crystal; space group; case; method; average volume per atom [Å³ per atom]; observed
RbCuSb2Te4; Cmcm; -; r²SCAN+rVV10; 32.2; -
beryllium pyrophosphate; Pmn21; -; DFT (r2SCAN); 11.8; -
Nowotny–Juza LiMgAs; -; -; PET-OMat-S (machine-learned potential); 19.9; -
ScNbO4; P-4m2; -; DFT-PBEsol; 10.4; -
MgC2O4·2H2O; Fddd; -; r²SCAN+D3; 9.8; volume 10.14 Å³/atom (290 K, diffraction)
Li2RhH2; I4/mmm; -; DFT (r2SCAN); 8.9; -
Li2PtSi; F-43m; -; DFT (r2SCAN); 12.6; -
BaCu2S2; P-3m1; -; DFT (r2SCAN); 20.1; BaCu2S2 (Pnma): volume 19.51 Å³/atom (diffraction)
NaSbTe2; R-3m; +2.4% uniaxial strain along [0001]; PBE+D3(BJ); 31.2; -
SrPbAlNbO6; F-43m; -; DFT (r2SCAN); 11.9; -
SrIr2Ge2; I4/mmm; -; DFT (r2SCAN); 19.0; -
SrMg2As2; P-3m1; -; BLYP; 26.4; -
TlHgTaS4; I-4; -; DFT-PBE; 29.9; -
KAg4Sb2; R-3m; -; DFT (r2SCAN); 25.2; -
AgScS2; R-3m; -; DFT (r2SCAN); 19.4; -
Sr2GaSi3; P3m1; -; DFT (r2SCAN); 23.4; -